DFT results

- HfLi2MgSe4 (P2/m): HSE06 computed minimum direct energy gap 1.53 eV, computed electronic band gap E_g with SOC included 1.38 eV, computed direct band gap with SOC 1.38 eV
- CuIn3Se5 (P1): HSE06 computed minimum direct energy gap 1.19 eV, computed electronic band gap E_g with SOC included 1.12 eV [measured: CuIn3Se5 (phase not stated): band gap = 1.23 eV]
- TlLaBr (P-3m1): HSE06 computed minimum direct energy gap 1.36 eV, computed electronic band gap E_g with SOC included 0.45 eV, computed direct band gap with SOC 0.97 eV
- Bi2Ca3 (R-3c): HSE06 computed minimum direct energy gap 1.24 eV, computed electronic band gap E_g with SOC included 0.91 eV, computed direct band gap with SOC 0.91 eV
- Cd2Ge3O8 (C2/m): HSE06 computed minimum direct energy gap 3.68 eV
- InO4Ta (C2/m): HSE06 computed minimum direct energy gap 5.73 eV, computed electronic band gap E_g with SOC included 5.18 eV, computed direct band gap with SOC 5.73 eV
- BaTi5O11 (P21/c): r²SCAN computed minimum direct energy gap 3.14 eV
- CdLu2S4 (Fd-3m): HSE06 computed minimum direct energy gap 2.14 eV, computed electronic band gap E_g with SOC included 2.10 eV [measured: band gap = 2.5 eV (powder, 300 K, optical)]
- K3NbO(AsO4)2 (Pnma): r²SCANh computed minimum direct energy gap 4.78 eV, computed electronic band gap E_g with SOC included 4.78 eV, mass density 3.49 g/cc, energy above the convex hull of competing phases -21 meV per atom
- RbCdPdBr6 (C2): HSE06 computed minimum direct energy gap 1.67 eV
- AsBiN (C2/m): HSE06 computed minimum direct energy gap 0.36 eV, computed electronic band gap E_g with SOC included 0.16 eV, computed direct band gap with SOC 0.35 eV
- C16H13BrN2O2 (P-1): HSE06 computed minimum direct energy gap 4.88 eV, computed electronic band gap E_g with SOC included 4.84 eV
- Ba2Y2Ge4O13 (C2/c): HSE06 computed minimum direct energy gap 5.50 eV, computed electronic band gap E_g with SOC included 5.50 eV
- BaEuI4 (C2/c): r²SCAN+rVV10 computed minimum direct energy gap 1.60 eV, computed electronic band gap E_g with SOC included 1.32 eV
- CaO12P3TiV (Cc): HSE06 computed minimum direct energy gap 2.62 eV
- elpasolite Rb2KScF6 (Fm-3m): HSE06 computed minimum direct energy gap 8.68 eV, computed electronic band gap E_g with SOC included 8.68 eV
- Y4As2Se3 (P-3m1): HSE06 computed minimum direct energy gap 1.96 eV, computed electronic band gap E_g with SOC included 1.03 eV
- BrI2V (C2/m): HSE06 computed minimum direct energy gap 1.47 eV
- Ba3CoO9Tc2 (C2/m): HSE06 computed minimum direct energy gap 1.25 eV
- Cs3Se4U (P2/c): HSE06 computed minimum direct energy gap 2.01 eV
- Ag3O4V (C2/c): r²SCAN+U computed minimum direct energy gap 1.48 eV, computed electronic band gap E_g with SOC included 1.16 eV
- CuO8Tc2Tl (C2/m): HSE06 computed minimum direct energy gap 1.38 eV, computed electronic band gap E_g with SOC included 1.36 eV, computed direct band gap with SOC 1.36 eV
- B2S6Sr3 (R-3c): HSE06 computed minimum direct energy gap 3.69 eV, computed electronic band gap E_g with SOC included 3.65 eV
- Nb2O6Pb (Pbcn): PBEsol computed minimum direct energy gap 2.95 eV, computed electronic band gap E_g with SOC included 2.84 eV
- ilmenite-type O3TiZn (R-3): r²SCANh computed minimum direct energy gap 4.48 eV, mass density 5.23 g/cc, energy above the convex hull of competing phases 9 meV per atom [measured: band gap = 3.06 eV, density = 5.16 g/cm³]
- Th2Se5 (Pbcn), on the r2SCAN structure: DD-r²SCANH with spin-orbit coupling computed minimum direct energy gap 1.28 eV
- GeMnOSe (P4/nmm): HSE06 computed minimum direct energy gap 1.48 eV
- CuIn2LiTe4 (I-4): HSE06 computed minimum direct energy gap 1.58 eV, computed electronic band gap E_g with SOC included 1.31 eV, computed direct band gap with SOC 1.31 eV
- As2CuFe2H2O10 (P-1): HSE06 computed minimum direct energy gap 3.90 eV
- Rb2AgHgCl6 (P21/c): r²SCAN+rVV10 computed minimum direct energy gap 0.43 eV, computed electronic band gap E_g with SOC included 0.33 eV
- Br5Cs2Na3 (C2/m): HSE06 computed minimum direct energy gap 5.24 eV, computed electronic band gap E_g with SOC included 5.12 eV, computed direct band gap with SOC 5.12 eV
- Ba2MgS2Cl2 (I4/mmm): HSE06 computed minimum direct energy gap 3.94 eV, computed electronic band gap E_g with SOC included 3.53 eV